1. BaNb2O6 (barium metaniobate) (#51): HSE theoretical minimum direct band gap 3.95 eV, theoretical band gap with SOC 3.31 eV, volumetric mass density 5.53 g/cm3, E_hull (compound itself excluded from the hull) 35 meV atom⁻¹ [measured: BaNb2O6 (phase not stated): density 5.44 g/cm³; BaNb2O6 (C2221): band gap 3.77 eV (powder, diffuse reflectance)]
2. RbCuMnSe2 (I-4m2): HSE theoretical minimum direct band gap 2.63 eV
3. In3MnTl3Cl8 (#166): HSE theoretical minimum direct band gap 2.57 eV, theoretical band gap with SOC 2.46 eV
4. stibiocolumbite (NbSbO4): HSE theoretical minimum direct band gap 3.82 eV, theoretical band gap with SOC 3.71 eV, theoretical Eg^dir (with SOC) 3.81 eV [measured: band gap 3.12 eV (powder)]